{"compound": "Mg3VN2Se2", "space_group": "P21/m", "method": "r2SCAN+rVV10", "volume [Å³/atom]": 15.4}
{"compound": "intermetallic TaNb5Ru6", "space_group": "Immm", "method": "DFT-r2SCAN", "remark": "metallic, and in good metals electrons carry most of the heat", "bulk over shear modulus": 2.83, "longitudinal sound speed [km/s]": 5.79, "transverse sound speed [km/s]": 2.84, "mean sound speed [km/s]": 3.19, "Debye temperature [K]": 378, "minimum lattice thermal conductivity [W/(m K)]": 1.0}
{"compound": "intermetallic ScAg2", "space_group": "I4/mmm", "method": "DFT-r2SCAN", "field gradient Vzz (Sc) [×10²¹ V/m²]": 0.71, "field gradient's asymmetry (Sc)": 0.00, "quadrupole coupling size (Sc) [MHz]": 3.78, "highest NQR line (Sc) [MHz]": 0.809, "field gradient Vzz (Ag) [×10²¹ V/m²]": -4.62, "field gradient's asymmetry (Ag)": 0.00}
{"compound": "TiAu2", "space_group": "I4/mmm", "system": "+1.5% biaxial strain in the (110) plane, other dimensions held", "method": "DFT-PBEsol", "remark": "doubtful", "energy relative to the unstrained cell [meV/atom]": 8.752}
{"compound": "lithium silver indium selenide LiAgIn2Se4", "space_group": "I-4", "method": "MACE-MPA-0+D3(BJ) (machine-learned potential)", "bulk modulus [GPa]": 42}
{"compound": "intermetallic Sc6MgNi2", "space_group": "Immm", "method": "DFT-r2SCAN", "nearest neighbours (Ni–Ni) [Å]": 2.35, "nearest neighbours (Sc–Ni) [Å]": 2.54, "nearest neighbours (Sc–Mg) [Å]": 2.90}
{"compound": "bixbyite indium(III) oxide", "space_group": "Ia-3", "system": "Mg(In)-W(In) associate", "method": "DFT-HSE06", "binding energy (positive if they attract) (Fermi level at mid-gap) [eV]": 1.27, "binding energy (positive if they attract) (Fermi level at the conduction band's bottom) [eV]": 1.27, "binding energy (positive if they attract) (between neutral defects) [eV]": 3.11}
{"compound": "Rb2WO4", "space_group": "C2/m", "system": "Nb on W's site", "method": "r2SCAN with HSE06 band edges", "remark": "further charges may be stable", "transition level above valence band (0/-1) [eV]": 2.56, "transition level below conduction band (0/-1) [eV]": 3.61}
{"compound": "CaScS2F", "space_group": "P4/nmm", "system": "temperature: 300 K", "method": "DFT-r2SCAN", "frequency below which heat is carried (50%) [cm-1]": 96, "frequency below which heat is carried (90%) [cm-1]": 227}
{"compound": "Ba2PoF2", "space_group": "I4/mmm", "method": "r2SCAN+rVV10", "computed least direct gap with spin-orbit coupling [eV]": 1.77}
{"compound": "vanadium titanium molybdenum sulfide V2TiMoS8", "space_group": "Pmm2", "method": "HSE06+D3(BJ)", "net moment [μB/atom]": 0.15}
{"compound": "C8H8N2O2S4Zn", "space_group": "P-1", "method": "r2SCAN+rVV10", "energy above hull [meV/atom]": 345, "cohesive energy [eV/atom]": 4.48, "density [g/cm³]": 1.98}
{"compound": "yttrium zirconium sulfide Y2Zr2S7", "space_group": "Imm2", "method": "DFT-r2SCAN", "mean Bader basin volume (Y) [Å³]": 14.0, "mean Bader basin volume (Zr) [Å³]": 12.7, "mean Bader basin volume (S) [Å³]": 23.6}
{"compound": "Cs2TeS4", "space_group": "C2/m", "method": "r2SCAN+rVV10", "energy above hull [meV/atom]": 3, "cohesive energy [eV/atom]": 3.13, "density [g/cm³]": 3.86, "formation energy with spin-orbit coupling [eV/atom]": -0.787}
{"compound": "palladium indium antimonide Pd6In2Sb", "space_group": "P-62m", "method": "DFT-r2SCAN", "bulk modulus [GPa]": 134}
{"compound": "titanium oxide Ti3O", "space_group": "P6222", "method": "DFT-r2SCAN", "energy of formation [eV/atom]": -1.49}
{"compound": "Cd8Te7Se", "space_group": "F-43m", "method": "r2SCAN+rVV10", "net moment [μB/atom]": 0.00}
{"compound": "La2TiIr3Si4", "space_group": "P-4m2", "method": "DFT-r2SCAN", "mean interband ε2 from 800 to 2500 nm": 31}
{"compound": "Ca2Au3Ga2", "space_group": "Cmcm", "method": "DFT-r2SCAN", "volume [Å³/atom]": 21.4}
{"compound": "CsRbGa2As2O7", "space_group": "Imm2", "method": "DFT-r2SCAN", "field gradient Vzz (Cs) [×10²¹ V/m²]": 10.5, "field gradient's asymmetry (Cs)": 0.16, "quadrupole coupling size (Cs) [MHz]": 0.869, "highest NQR line (Cs) [MHz]": 0.186, "field gradient Vzz (Rb) [×10²¹ V/m²]": 6.77, "field gradient's asymmetry (Rb)": 0.33}
{"compound": "ordered Ge0.5Si0.5C", "space_group": "P-4m2", "system": "at a pressure of 2.5 GPa", "method": "DFT-PBEsol", "computed band gap [eV]": 1.38}
{"compound": "intermetallic BaAu2GaSn", "space_group": "I-4m2", "method": "DFT-r2SCAN", "permittivity at 633 nm (ε1)": -5.4, "permittivity at 633 nm (ε2)": 18}
{"compound": "intermetallic LaAu2Al", "space_group": "R-3m", "method": "DFT-r2SCAN", "permittivity at 633 nm (ε1)": -3.5, "permittivity at 633 nm (ε2)": 7.6}
{"compound": "Mg3Al2Si3O12", "space_group": "Ia-3d", "experiment": "a = 11.441 Å (30 K, diffraction)", "method": "DFT (LDA)", "lattice constant a [Å]": 11.349}